Simulation summary

Crystal  Symmetry  System  lab value  Theory  Remark  Result
triclinic CsCuS6  #2  -  -  MS2  -  energy of formation -0.34 eV/atom
PbLa2S4  I-42d  -  -  r2SCAN meta-GGA  -  shear modulus 29 GPa; Young's modulus 77 GPa
orthorhombic Zr2Se3S  #31  -  -  r2SCAN and r2SCAN+rVV10  -  static permittivity 35.2
hexagonal CaAgP  #189  (10-10) surface plane, terminated by a half-occupied layer of CaAgP, with Ag beneath  -  r2SCAN meta-GGA  -  surface energy 1.04 J/m2
triclinic K3ReO2(CN)4  #2  p-type transport  -  r2SCAN + SOC  The holes are so heavy that they may hop rather than move in bands, which the calculation assumes  highest power factor over relaxation time (300 K) 3.2 ×10¹⁰ W/(m K² s); highest power factor over relaxation time (600 K) 1.9 ×10¹⁰ W/(m K² s); highest power factor over relaxation time (900 K) 1.3 ×10¹⁰ W/(m K² s)
orthorhombic cobalt monoboride  #62  (100) in-plane biaxial strain of +1.5%  unstrained CoB (Pnma): volume 7.86 Å³/atom (diffraction)  DFT (PBEsol)  -  volume 7.6 Å³/atom
vacancy-ordered double perovskite cesium hexachlorostannate  -  -  volume 30.97 Å³/atom (diffraction)  LAK  -  volume 31.0 Å³/atom
monoclinic CrVTe4  #12  -  -  r2SCAN+rVV10  -  elastic constant (C11) 49.2 GPa; elastic constant (C12) 32.4 GPa; elastic constant (C13) 24.3 GPa; elastic constant (C22) 79.9 GPa; elastic constant (C23) 23.2 GPa; elastic constant (C33) 77.5 GPa
monoclinic Zr4NS5  #12  -  -  r2SCAN meta-GGA  -  interband ε2 (3 eV) 6.6; interband ε2 (5 eV) 6.6
monoclinic Mg2Hg2RhNi  #5  -  -  OFR2  -  density of states within about 0.4 eV of the Fermi level 0.436 states/eV per atom
tetragonal BaY2PtO5  #127  -  -  r2SCAN meta-GGA  -  elastic constant (C11) 220 GPa; elastic constant (C12) 122 GPa; elastic constant (C13) 91.4 GPa; elastic constant (C33) 301 GPa; elastic constant (C44) 59.5 GPa; elastic constant (C66) 80.6 GPa
cubic VCoRuZn  #216  -  -  r2SCAN meta-GGA  -  mean Bader basin volume (V) 9.4 Å³; mean Bader basin volume (Co) 12.5 Å³; mean Bader basin volume (Ru) 16.9 Å³; mean Bader basin volume (Zn) 10.8 Å³
WMo9  P4/mmm  -  -  r2SCAN meta-GGA  -  nearest neighbours (Mo–Mo) 2.73 Å; nearest neighbours (W–Mo) 2.73 Å
tetragonal Cu2BeSnS4  #121  negative charge carriers (e⁻)  -  r2SCAN + SOC  The undoped crystal's own electrons and holes change the coefficient by 10 μV/K or more up to 10¹⁸ per cm³ at 600 K and up to 10¹⁹ at 900 K, and the second set's often at heavier doping and lower temperature too. Those values hang on the gap, and on giving electrons and holes the same relaxation time. r2SCAN usually makes a gap too narrow. HSE06 gives these bands a gap of 1.16 eV  Seebeck coefficient at 900 K (doping 1e+18 per cm³) -141 μV/K; Seebeck coefficient at 900 K (doping 1e+19 per cm³) -213 μV/K; Seebeck coefficient at 900 K (doping 1e+20 per cm³) -217 μV/K; Seebeck coefficient at 900 K (doping 1e+21 per cm³) -90 μV/K
CaHfNi10  Pmmm  -  -  r2SCAN meta-GGA  -  net spin moment (with spin-orbit coupling) 3.97 μB per formula unit
cubic Rb4SnS4  #218  -  -  r2SCAN + SOC  -  valence spin splitting 0.00 meV; conduction spin splitting 0.00 meV
monoclinic FeO4  #15  at p = 1.5 GPa  -  HSE06+D3  -  median energy of the optical transitions 4.452 eV
monoclinic C14H14Cl2N4Zn  #4  Se_Cl, 2a site at x = 0.39, y = 0.02, z = 0.13, in equilibrium with the competing phases the host would decompose into  -  r2SCAN+rVV10 with HSE06 band edges  -  formation energy with Fermi level in mid gap 1.48 eV
Nb2Fe3Pt4  C2/m  -  -  r2SCAN meta-GGA  -  net moment 0.91 μB/atom
orthorhombic GaTeI  #31  -  -  HSE06+D3  -  net moment 0.00 μB/atom
tetragonal Cs2RbIn9  #119  -  -  HSE06 hybrid DFT  -  computed least direct gap 0.39 eV; computed band gap with spin-orbit coupling 0.24 eV; computed least direct gap with spin-orbit coupling 0.37 eV
orthorhombic KLi2As  #59  300 K  -  r2SCAN meta-GGA  -  median speed (heat carriers along the worst direction) 1.5 km/s; median lifetime (heat carriers along the worst direction) 7.1 ps
tetragonal MnAgZn  #129  -  -  r2SCAN meta-GGA  -  interband ε2 (3 eV) 10; interband ε2 (5 eV) 6.9
monoclinic CrTa2O5N  #12  -  -  r2SCAN+U  -  largest spin moment within a sphere 2.45 μB
monoclinic Ni2Cu3Pt3Al2  #6  -  -  r2SCAN+rVV10  -  computed band gap 0.00 eV
trigonal CsNaNbCl6  #163  -  -  HSE06 hybrid DFT  -  sizes of the largest moments within atomic spheres (Nb) 0.64 μB
monoclinic ZnBe2Se3  #9  V_Zn, growth conditions giving the lowest defect formation energy  -  r2SCAN with HSE06 band edges  -  formation energy with Fermi level in mid gap 0.36 eV
cubic LiAgS  #216  -  -  DFT (PBEsol)  doubtful: the gap is so narrow that the bands may be inverted  mean electron mass 0.05 m_e
Cu2MnAl Heusler alloy  Fm-3m  -  -  r2SCAN meta-GGA  -  wavelength (dip in reflectance) 480 nm; reflectance (dip in reflectance) 25 %
arupite (Ni3(PO4)2·8H2O)  -  -  -  r2SCAN+U+rVV10  -  computed least direct gap 4.34 eV
orthorhombic Cs2Se3  #36  p-type transport  -  r2SCAN + SOC  The undoped crystal's own electrons and holes change the coefficient by 10 μV/K or more up to 10¹⁹ per cm³ at 900 K, and the second set's often at heavier doping and lower temperature too. Those values, of which some even have their sign reversed, hang on the gap, and on giving electrons and holes the same relaxation time. r2SCAN usually makes a gap too narrow. HSE06 gives these bands a gap of 1.63 eV  highest power factor over relaxation time (300 K) 6.8 ×10¹⁰ W/(m K² s); highest power factor over relaxation time (600 K) 8.0 ×10¹⁰ W/(m K² s); highest power factor over relaxation time (900 K) 7.1 ×10¹⁰ W/(m K² s)
CrB-type vanadium monoboride  -  negative charge carriers (e⁻)  -  HSE06 + SOC  -  highest power factor over relaxation time (300 K) 12 ×10¹⁰ W/(m K² s); highest power factor over relaxation time (600 K) 34 ×10¹⁰ W/(m K² s); highest power factor over relaxation time (900 K) 55 ×10¹⁰ W/(m K² s)